Simulation summary

Q: What does DFT-PBEsol give for a two-dimensional (2D) nanosheet of Bi4SSe5 (remark: doubtful)?
A: The IP is 5.9 eV.

Q: What does DFT-PBEsol give for Hf3TiN4 (P4/mmm)?
A: The average DOS within approximately ±0.2 eV of the Fermi level is 0.344 states/eV per atom, the Hill-averaged shear modulus GH is 173.6 GPa, the VRH-averaged elastic modulus E is 433.0 GPa, the stiffness matrix element C11 is 514.8 GPa, the stiffness matrix element C12 is 233.0 GPa and the stiffness matrix element C13 is 113.7 GPa.

Q: What does DFT-HSE06 give for KGaSn2Se6 (P1)?
A: The calculated band gap is 2.2 eV.

Q: What does DFT-HSE06 give for NaZnP (F-43m)?
A: The calculated band gap is 1.6 eV.

Q: What does PBE+D3(BJ) give for a two-dimensional (2D) nanosheet of tantalum(IV) sulfide (bilayer, 180° twist, S on top of S)?
A: The average DOS within approximately ±0.2 eV of the Fermi level is 0.744 states/eV per atom and the adhesion energy between the two layers is 0.366 J/m².

Q: What does r2SCAN+rVV10 give for BiCdO2I (Cmc21)?
A: The crystal density is 7.13 g/cm^3, the energy relative to competing phases is 18 meV atom⁻¹ and the E_coh per atom is 3.38 eV/atom.

Task: estimate the PET-MAD-S 1.6 (machine-learned potential) result for GaAl2As3 (I-4m2).
Answer: direction-averaged lattice contribution to the thermal conductivity at 300 K 41.04 W/m·K, κ_lat ⊥ c at 300 K 44.59 W/m·K and mean κ_lat of the monoisotopic crystal at T = 300 K 41.55 W/m·K

Task: estimate the DFT-PBE result for RuGa2 (Fddd).
Answer: formation energy -0.4 eV/atom
In experiments on it, the formation enthalpy is -123 kJ/mol (powder, high-temperature direct synthesis calorimetry).